{"compound": "monoclinic C21H12OTe2", "space_group": "P2/c", "method": "rVV10", "remark": "doubtful: the cells may differ in a second way, such as a distortion that only some of them made, so their differences needn't come from the stated change; without LO-TO splitting", "top zone-centre optical mode [cm-1]": 3114}
{"compound": "SrGeS3", "space_group": "Pm-3m", "method": "MACE-MPA-0 (machine-learned potential)", "remark": "without LO-TO splitting", "top zone-centre optical mode [cm-1]": 163}
{"compound": "CsAl(NH2)4", "space_group": "P4/n", "method": "r²SCAN+rVV10", "remark": "without LO-TO splitting", "top zone-centre optical mode [cm-1]": 3562}
{"compound": "1T-palladium disulfide", "method": "vdW-DF2", "remark": "without LO-TO splitting", "top zone-centre optical mode [cm-1]": 296, "experimental value": "PdS2 (Pbca): highest zone-centre phonon = 482 cm⁻¹ (film, 10 nm, polarized Raman)"}
{"compound": "tetragonal Sn2YMg", "space_group": "P4/mmm", "system": "+0.75% shear strain between [001] and [110]", "method": "r2SCAN", "remark": "without LO-TO splitting", "top zone-centre optical mode [cm-1]": 208}
{"compound": "orthorhombic IrGaS", "space_group": "Pmn2_1", "method": "r2SCAN", "remark": "without LO-TO splitting", "top zone-centre optical mode [cm-1]": 419}
{"compound": "trigonal PbCdSeTe", "space_group": "P3m1", "method": "LDA", "remark": "without LO-TO splitting", "top zone-centre optical mode [cm-1]": 166}
{"compound": "CClN", "space_group": "I4mm", "method": "r²SCAN+D3(BJ)", "remark": "without LO-TO splitting", "top zone-centre optical mode [cm-1]": 2253, "experimental value": "CClN (Pmmn): highest zone-centre phonon = 2210 cm⁻¹ (polycrystal, 78 K, Raman)"}
{"compound": "CoSb2-type iridium pernitride", "system": "+1.5% uniaxial strain along [100]", "method": "r2SCAN", "remark": "without LO-TO splitting", "top zone-centre optical mode [cm-1]": 861}
{"compound": "Ca2BiBr", "space_group": "R-3m", "system": "-1% uniaxial strain along [0001]", "method": "LDA", "remark": "without LO-TO splitting", "top zone-centre optical mode [cm-1]": 211}
{"compound": "L12 Pt3Zr", "space_group": "Pm-3m", "system": "-0.75% biaxial strain in the (001) plane", "method": "MACE-MPA-0 (machine-learned potential)", "remark": "without LO-TO splitting", "top zone-centre optical mode [cm-1]": 191}
{"compound": "Ti2CuNi3Al2", "space_group": "P-4m2", "method": "HSE06", "remark": "without LO-TO splitting", "top zone-centre optical mode [cm-1]": 344}
{"compound": "YHAt2", "space_group": "P63/mmc", "method": "r²SCAN+D3(BJ)", "remark": "without LO-TO splitting", "top zone-centre optical mode [cm-1]": 831}
{"compound": "orthorhombic Nb2BaF11", "space_group": "Ibam", "method": "r2SCAN", "remark": "has imaginary modes; without LO-TO splitting", "top zone-centre optical mode [cm-1]": 636}
{"compound": "ScAl2B2N5", "space_group": "Imm2", "method": "PBEsol", "remark": "without LO-TO splitting", "top zone-centre optical mode [cm-1]": 925}
{"compound": "WPt2Ni", "space_group": "I-4m2", "method": "PBEsol", "remark": "without LO-TO splitting", "top zone-centre optical mode [cm-1]": 212}